Simulation summary

compound  symmetry  theory  remark  volume [Å³/atom]  experiment
SiBiSe3  R-3, #148  HSE06+D3  -  27.9  -
intermetallic Mg6Zn2Sn  Immm, #71  r2SCAN  -  20.9  -
chromium selenide (Cr3Se4)  R-3, #148  r2SCAN  -  19.0  -
manganese cobalt silicide (Mn2Co3Si2)  Immm, #71  r2SCAN  -  12.0  -
intermetallic NbRu2Al6  Fmmm, #69  r2SCAN  doubtful  14.7  -
SbAs3S2Se4  Cm, #8  PET-OMat-S+D3(BJ) (machine-learned potential)  -  22.8  -
KNbTe2  P21/m  r2SCAN+rVV10  -  28.1  -
Mo3Ni3C  Fd-3m  r2SCAN  -  11.8  -
Ru2RhAl3  Cmmm  optB88-vdW  -  13.6  -
intermetallic Nb2TaMo  Pmmm, #47  PET-OMAD-S (machine-learned potential)  -  16.9  -
ordered Sn0.5Ge2Si0.5N4  Pm, #6  PBEsol  -  12.7  -
intermetallic CoGaAl  Cc, #9  r2SCAN  -  12.7  -
In8Ga  I4/mmm  r2SCAN  -  25.3  -
La2Ni2Ru  C2/c  r2SCAN  -  19.9  -
intermetallic PdPtIn2  P4/mmm, #123  rVV10  -  18.7  -
boron monoselenide  R-3m, #166  r2SCAN+rVV10  -  16.2  -
intermetallic Ag3Cu5  Cm, #8  PBEsol  -  13.5  -
MgTiPtZn  F-43m  r2SCAN  -  15.2  -
Ba2FeSbO6  Fm-3m, #225  r2SCAN+U  -  13.3  -
intermetallic PdLi4  Immm, #71  PET-OMAD-S (machine-learned potential)  -  15.7  -
gallium aluminum selenide (GaAlSe3)  Cmc2_1, #36  r2SCAN+D3(BJ)  -  23.2  -
CuSe2O6  Cc, #9  r2SCAN+U+rVV10  -  15.1  -
bismuth orthotantalate  I4_1/a, #88  HSE06  -  13.4  BiTaO4 (Pnna): volume 13.72 Å³/atom (diffraction)
intermetallic ScZn2Ga  Cmcm, #63  r2SCAN  -  16.9  -